ZnIn3AsSe4 (space group P1) by r2SCAN + spin-orbit coupling → Seebeck coefficient at zero doping and T = 600 K -711 μV/K, Seebeck coefficient at zero doping and T = 900 K -464 μV/K
CdZnTe2 (space group Cm), interstitial H by HSE06 → (1-/1+) level relative to the valence band maximum 1.01 eV, (1-/1+) level's depth below the conduction band minimum 0.83 eV
BaAg2ZnF8 (space group P-1) by r2SCAN shifted to the HSE06 gap → refractive index at 48° from [001] at a wavelength of 589 nm 1.56, refractive index at 49° from [001] at a wavelength of 589 nm 1.84, refractive index at 589 nm in a direction 39° from the a axis 1.91
CH6CaCl3N3 (space group Pnma) by r2SCAN+rVV10 → avg. Bader vol. (Ca) 13.0 Å^3, avg. Bader vol. (C) 4.5 Å^3, avg. Bader vol. (N) 18.2 Å^3, avg. Bader vol. (H) 3.2 Å^3, avg. Bader vol. (Cl) 35.2 Å^3
hexagonal NbN(101̄1) on an orthorhombic RuGa₂(111) substrate by r2SCAN+rVV10 with HSE06 band edges (remark: this method failed a lab check: a barrier's change between two metals on one substrate) → Schottky barrier height for electrons 0.548 eV, Schottky barrier height for holes 0.0409 eV
Ba1 O3 Zn2 (space group Immm, orthorhombic) by r²SCAN → elastic constant C44 58.5 GPa, elastic constant C55 45.2 GPa, elastic constant C66 85.0 GPa
Rh(111) on Li-ended LiAlO2(101) (γ-LiAlO2 structure) by r2SCAN+rVV10 with HSE06 band edges → Schottky barrier height for electrons 3.12 eV
La4 Ni3 Sn8 (space group Pmm2, orthorhombic) by r²SCAN → 5d-projected local density of states at the Fermi level per eV per lanthanum atom 0.55, 4f-projected local density of states at the Fermi level per eV per lanthanum atom 0.085, 3d-projected local density of states at the Fermi level per eV per nickel atom 0.53, 5s-projected local density of states at the Fermi level per eV per tin atom 0.036, 5p-projected local density of states at the Fermi level per eV per tin atom 0.26
S2 Se1 Zr1 (space group P2₁/m, monoclinic), calculated at 600 K by r2SCAN+rVV10 → median MFP of heat-carrying phonons 31 nm, median speed of heat-carrying phonons 2.6 km s⁻¹, thermal-conductivity-weighted median phonon lifetime 11 ps
Ta1 Ti1(001) slab (space group P4/nmm, tetragonal), 19.3 Å slab by PBEsol → D(E) averaged from about 0.2 eV below to about 0.2 eV above EF 1.637 states/eV per atom
Rb3P6N11 (space group P4132) by r²SCAN → bulk modulus divided by modulus of rigidity 1.17, longitudinal elastic wave velocity (vl) 6.60 km s⁻¹, transverse acoustic velocity 4.17 km s⁻¹, mean sound velocity vm 4.59 km s⁻¹, ΘD 559 K, κph,min 1.4 W/m·K
BiSnSbO6 (space group P312), O vacancy by r2SCAN with HSE06 band edges (remark: further charges may be stable) → E_ZPL (electron capture, initial charge +2) 1.78 eV, Franck–Condon relaxation energy on electron trapping by the +2 charge state 1.20 eV, average vibrational quantum for electron capture by a centre of charge +2 38 meV, lower-bound estimate of the Huang–Rhys parameter S for electron trapping in charge state +2 31.8, classical electron capture barrier for charge state +2 0.07 eV
L21 Cu₂NiSn by optB86b-vdW → lattice parameter a 6.028 angstrom [observed: a = 5.966 Å]
Ge3 La1 Ti1 (space group P6₃/mmc, hexagonal), p-type conduction by r2SCAN + spin-orbit coupling (remark: The undoped crystal's own electrons and holes change the coefficient by 10 μV/K or more up to 10²¹ per cm³ at 300 K, up to 10²¹ at 600 K and up to 10²¹ at 900 K, and the second set's often at heavier doping and lower temperature too. Those values, of which some even have their sign reversed, hang on the overlap, and on giving electrons and holes the same relaxation time. HSE06 gives these bands no gap) → maximum power factor per unit relaxation time (PF/τ) at 300 K 0.0020 ×10¹⁰ W/(m K² s)
Br6 Ni1 Tc1 (space group P3̄1m, trigonal) by r2SCAN+U+rVV10 → Ni-site Vzz 0.197 ×10²¹ V/m², EFG asymmetry (Ni) 0.12, Ni quadrupolar coupling constant CQ (absolute value) 0.771 MHz, highest Ni NQR frequency 0.387 MHz, Tc-site Vzz -0.04 ×10²¹ V/m², EFG asymmetry (Tc) 0.08
BiTa(P2O7)2 (space group P21/c) by HSE06 → calculated direct gap Eg^dir 4.67 eV, bandgap calculated with spin–orbit coupling (SOC) 4.52 eV, calculated smallest direct gap including spin–orbit coupling (SOC) 4.59 eV
Ir3 O8 Ru1 (space group R3̄, rhombohedral) by r²SCAN → calculated bandgap 0.0 eV
In1 Pd1 Zr1 (space group P6̄2m, hexagonal) by r²SCAN → free-carrier plasma frequency 2.35 eV, root mean square (RMS) electron velocity on the Fermi surface 3.03 ×10⁵ m/s, interconnect figure of merit ρλ 30.0 ×10⁻¹⁶ Ω m², min. plasma freq. 0.87 eV, plasma frequency along the direction where it is highest 3.87 eV, ρ × λ (best axis) 11.3 ×10⁻¹⁶ Ω m²
Cu1 Ge1 P1 S1 (space group R3m, rhombohedral), calculated at 300 K by r²SCAN → phonon thermal conductivity 19 W/m·K, monoisotopic lattice thermal conductivity 19 W/m·K, lattice thermal conductivity at a grain size of 100 nm 8.0 W/m·K, lattice component of thermal diffusivity 9.5 mm²/s, CV 1.97 MJ/(m³ K), heat-capacity-weighted mean anharmonic linewidth relative to frequency (%) 1.2
vanadium(IV) oxide (space group Cmcm, orthorhombic), (001)-plane biaxial strain: +2.25% by r²SCAN → spin polarization near the Fermi level 99.62 %, largest single-site spin moment (m_max) 1.733 μB
HgBeTe2 (space group P-42c) by r2SCAN+rVV10 → volumetric mass density 6.92 g/cm3, energy relative to competing phases 34 meV/atom, energy of cohesion 2.69 eV atom⁻¹
F6 K2 Na1 Ru1 (space group P2₁/c, monoclinic) by r²SCAN → shortest Ru–F distance 1.98 angstrom, shortest Na–F distance 2.21 angstrom, shortest K–F distance 2.73 angstrom
C₂H₃CuN₄ (space group P2₁/c, monoclinic) by r2SCAN+rVV10 → bulk modulus divided by modulus of rigidity 2.81, longitudinal elastic wave velocity (vl) 4.50 km s⁻¹, transverse acoustic velocity 2.21 km s⁻¹, mean sound velocity vm 2.48 km s⁻¹, ΘD 355 K, κph,min 1.1 W/m·K
Mo2 Ru1 Te4 (space group P1̄, triclinic) by HSE06 → calculated bandgap 0.4 eV